First-principles data

BaAl2Te4 in P4/nbm; N12; volume per atom 35 Å^3/atom [measured: volume 34.77 Å³/atom (diffraction)]
Mg2HgZnS4 in P3m1, No. 156, at p = 4 GPa; r²SCAN+D3(BJ); volume per atom 21 Å^3/atom
CrCo6Ga5 in Cmmm, No. 65; r²SCAN; volume per atom 12 Å^3/atom
Sc5Mg2Co2 in Cmce, No. 64; r²SCAN; volume per atom 21 Å^3/atom
VS3 in Cmcm, No. 63; rVV10 (remark: not the ground state; doubtful: a missing or small moment may come from starting with too little spin, or none); volume per atom 18 Å^3/atom
A15 V3Rh; r²SCAN; volume per atom 13 Å^3/atom [measured: volume 13.54 Å³/atom (diffraction)]
Cu4Zn8Sn in I4/mmm, No. 139; r²SCAN; volume per atom 14 Å^3/atom
Ag2S2O7 in P-1, No. 2; r²SCAN; volume per atom 13 Å^3/atom
Ti2ZnIn in I4/mmm; r²SCAN; volume per atom 17 Å^3/atom
CdMg4Se3Te2 in Cm; r²SCAN; volume per atom 29 Å^3/atom
cubic perovskite SrVO3; HSE06; volume per atom 11 Å^3/atom [measured: volume 11.33 Å³/atom (diffraction)]
CdTlN3O6 in R3, No. 146; SevenNet-0 (machine-learned potential); volume per atom 15 Å^3/atom [measured: volume 14.07 Å³/atom (diffraction)]
Hf2InC in R-3m, No. 166; r²SCAN; volume per atom 18 Å^3/atom
Hf4MoS8Te2 in P3m1; r²SCAN+rVV10; volume per atom 23 Å^3/atom
2H-NbSe2 in P6_3/mmc, No. 194; r²SCAN; volume per atom 24 Å^3/atom [measured: volume 21.44 Å³/atom (diffraction)]
AgBi2Te4 in P-3m1; r²SCAN+rVV10; volume per atom 33 Å^3/atom
CsBa2SnS4 in Cmcm, No. 63; r²SCAN+rVV10; volume per atom 34 Å^3/atom
Ag2BeSiSe4 in I-4; HSE06; volume per atom 22 Å^3/atom
BaPdTe2O6 in C2/c; MACE-MPA-0 (machine-learned potential); volume per atom 19 Å^3/atom
C11H14BrNO2 in P-1; r²SCAN+rVV10; volume per atom 9 Å^3/atom
Ba in Im-3m, No. 229; optB86b-vdW; volume per atom 59 Å^3/atom [measured: volume 62.50 Å³/atom (5 K, diffraction)]
Sr2LiAuP2 in Pmm2, No. 25; r²SCAN; volume per atom 23 Å^3/atom
Ba3SrMg2Si4O14 in Cm, +3% uniaxial strain along [010]; rigid-ion Morse (force field); volume per atom 16 Å^3/atom
Rb4BaCaH8 in Pmna, No. 53; r²SCAN; volume per atom 24 Å^3/atom
Ni4Pt5 in I4/mmm, No. 139; r²SCAN; volume per atom 13 Å^3/atom
Ba5Sr12Ca in Cmmm, No. 65; r²SCAN; volume per atom 59 Å^3/atom
BiCdO2Cl in P2_1/m, No. 11; r²SCAN+rVV10; volume per atom 19 Å^3/atom [measured: volume 18.65 Å³/atom (293 K, diffraction)]
MgZn3SeTe3 in Pmm2, No. 25; PBEsol; volume per atom 28 Å^3/atom
MgIn2Te2Se2 in C2, No. 5; r²SCAN+rVV10; volume per atom 32 Å^3/atom
BaAu2Sn2 in I4/mmm; PET-OMAD-S (machine-learned potential); volume per atom 26 Å^3/atom [measured: BaAu2Sn2 (P4/nmm): volume 25.76 Å³/atom (273 K, diffraction)]
MnGa3As4 in I-42m, No. 121; r²SCAN; volume per atom 23 Å^3/atom
Rb2SrCaAsP in Pmm2, No. 25, superlattice period 1 + 1; SCAN; volume per atom 36 Å^3/atom